Within r2SCAN, La4Au2N in Cmce is found to have an energy above the convex hull of 40 meV atom⁻¹, a crystal binding energy relative to isolated atoms of 4.86 eV/atom, a N(E_F) of 0.69 per eV per atom, a bare linear specific-heat coefficient γ_b of 11.34 mJ/(mol K²), a theoretical density of 8.27 g cm⁻³ and a SOC-corrected formation energy of -0.973 eV/atom.

trigonal CaZn₂As₂ in No. 164 was studied in r2SCAN, where its heat capacity at constant volume (50 K) equals 39.5 J/(mol K), its heat capacity at constant volume (100 K) equals 85.0 J/(mol K), its heat capacity at constant volume (200 K) equals 112.0 J/(mol K), its heat capacity at constant volume (298 K) equals 119.0 J/(mol K), its heat capacity at constant volume (600 K) equals 123.0 J/(mol K) and its heat capacity at constant volume (1000 K) equals 124.0 J/(mol K).

Within r2SCAN, monoclinic Pt₂Te in No. 12 is found to have an energy above the convex hull of 75 meV atom⁻¹, a crystal binding energy relative to isolated atoms of 4.72 eV/atom, a N(E_F) of 0.43 per eV per atom, a bare linear specific-heat coefficient γ_b of 3.06 mJ/(mol K²), a theoretical density of 14.82 g cm⁻³ and a SOC-corrected formation energy of -0.127 eV/atom.

Cu2Ru3O8 in C2/m was studied in r2SCAN, where its 50 K vibrational entropy equals 12 J/(mol K), its 100 K vibrational entropy equals 51 J/(mol K), its 200 K vibrational entropy equals 146 J/(mol K), its 298 K vibrational entropy equals 233 J/(mol K), its 600 K vibrational entropy equals 426 J/(mol K) and its 1000 K vibrational entropy equals 584 J/(mol K).

Pd2NiSi4 in C2/m (+1.6% uniaxial strain along [100]) was studied in PBEsol+DMFT, where its electronic specific heat coefficient equals 5.495 mJ/(mol K²).

tetragonal MgMnRu₂ in No. 123 was studied in r2SCAN, where its energy above the convex hull equals 102 meV atom⁻¹, its crystal binding energy relative to isolated atoms equals 4.40 eV/atom, its N(E_F) equals 0.50 per eV per atom, its bare linear specific-heat coefficient γ_b equals 4.68 mJ/(mol K²) and its theoretical density equals 8.28 g cm⁻³.

monoclinic Rb₃Ce₂ThSe₆ in No. 12 was studied in r²SCAN+rVV10, where its energy above the convex hull equals 16 meV atom⁻¹, its crystal binding energy relative to isolated atoms equals 4.75 eV/atom, its N(E_F) equals 0.69 per eV per atom, its bare linear specific-heat coefficient γ_b equals 19.6 mJ/(mol K²), its theoretical density equals 5.28 g cm⁻³ and its SOC-corrected formation energy equals -1.933 eV/atom.

tetragonal Zr₂ZnSb₃ in No. 115 was studied in r2SCAN, where its energy above the convex hull equals 5 meV atom⁻¹, its crystal binding energy relative to isolated atoms equals 4.01 eV/atom, its N(E_F) equals 0.47 per eV per atom, its bare linear specific-heat coefficient γ_b equals 6.66 mJ/(mol K²), its theoretical density equals 7.51 g cm⁻³ and its SOC-corrected formation energy equals -0.596 eV/atom.

Within PBEsol+DMFT, trigonal HfZr₃Ti₂N₆ in No. 164 is found to have an electronic specific heat coefficient of 9.04 mJ/(mol K²).

Within PET-OMAD-S (machine-learned potential), Ga4S4TeSe in Imm2 is found to have a molar heat capacity at constant pressure and 300 K of 229.3 J/(mol K) and an entropy S at T = 298.15 K of 337.0 J/(mol K).

Within PBEsol+DMFT, tetragonal Y₃Co₂Ga in No. 123 is found to have an electronic specific heat coefficient of 27.576 mJ/(mol K²).

Within PBEsol+DMFT, rhombohedral AgNi₇ in No. 166 is found to have an electronic specific heat coefficient of 186.72 mJ/(mol K²).

Within r2SCAN, orthorhombic Fe₆NiPd₅ in No. 71 is found to have an energy above the convex hull of 21 meV atom⁻¹, a crystal binding energy relative to isolated atoms of 4.53 eV/atom, a N(E_F) of 0.59 per eV per atom, a bare linear specific-heat coefficient γ_b of 16.7 mJ/(mol K²) and a theoretical density of 9.65 g cm⁻³.

orthorhombic HfNb₃B₄ in No. 25 was studied in r2SCAN, where its energy above the convex hull equals 5 meV atom⁻¹, its crystal binding energy relative to isolated atoms equals 7.14 eV/atom, its N(E_F) equals 0.23 per eV per atom, its bare linear specific-heat coefficient γ_b equals 4.40 mJ/(mol K²), its theoretical density equals 8.84 g cm⁻³ and its SOC-corrected formation energy equals -0.843 eV/atom.

Within r2SCAN, orthorhombic BaNb₈O₁₄ in No. 55 is found to have a 50 K vibrational entropy of 18 J/(mol K), a 100 K vibrational entropy of 85 J/(mol K), a 200 K vibrational entropy of 262 J/(mol K), a 298 K vibrational entropy of 421 J/(mol K), a 600 K vibrational entropy of 770 J/(mol K) and a 1000 K vibrational entropy of 1051 J/(mol K).

Within PBEsol+DMFT, tetragonal Nb₃B₂ in No. 127 is found to have an electronic specific heat coefficient of 3.240 mJ/(mol K²).

Within PBEsol+DMFT, Ti3Zn2In in P4/mmm is found to have an electronic specific heat coefficient of 21.240 mJ/(mol K²).

tetragonal BaMg₈Zn₄ in No. 139 was studied in r2SCAN, where its energy above the convex hull equals 27 meV atom⁻¹, its crystal binding energy relative to isolated atoms equals 1.77 eV/atom, its N(E_F) equals 0.37 per eV per atom, its bare linear specific-heat coefficient γ_b equals 11.4 mJ/(mol K²) and its theoretical density equals 3.55 g cm⁻³.

tetragonal Ti₂ZrZn₃ in No. 123 was studied in PBEsol+DMFT, where its electronic specific heat coefficient equals 3.750 mJ/(mol K²).

Within r2SCAN, HfNb2Mo in Immm is found to have an energy above the convex hull of 20 meV atom⁻¹, a crystal binding energy relative to isolated atoms of 6.27 eV/atom, a N(E_F) of 1.02 per eV per atom, a bare linear specific-heat coefficient γ_b of 9.56 mJ/(mol K²), a theoretical density of 10.48 g cm⁻³ and a SOC-corrected formation energy of -0.058 eV/atom.

Within r2SCAN, hexagonal Sr₂RhGa₃ in No. 194 is found to have an energy above the convex hull of 79 meV atom⁻¹, a crystal binding energy relative to isolated atoms of 3.50 eV/atom, a N(E_F) of 0.45 per eV per atom, a bare linear specific-heat coefficient γ_b of 6.36 mJ/(mol K²) and a theoretical density of 6.31 g cm⁻³.

Mg in Im-3m was studied in r2SCAN, where its London penetration depth λ_L equals 29 nm, its ξ equals 12000 nm, its renormalized Sommerfeld coefficient γ_0(1 + λ_ep) equals 1.3 mJ/(K² mol of formula units), its spin-summed density of states at the Fermi energy equals 0.39 per eV per atom, its plasma frequency equals 8.3 eV and its v_F,rms equals 1.23 ×10⁶ m/s. Experimentally, Mg (P63/mmc) has a Sommerfeld coefficient of 1.3 mJ/(mol K²) (from the heat capacity).

Within r2SCAN, orthorhombic Nb₅Ru₆Zn in No. 65 is found to have an energy above the convex hull of 34 meV atom⁻¹, a crystal binding energy relative to isolated atoms of 6.26 eV/atom, a N(E_F) of 0.86 per eV per atom, a bare linear specific-heat coefficient γ_b of 24.5 mJ/(mol K²) and a theoretical density of 10.26 g cm⁻³.

orthorhombic Co₅Ag₃ in No. 25 (on the lattice of Co5Pd3) was studied in PBEsol+DMFT, where its electronic specific heat coefficient equals 189.44 mJ/(mol K²).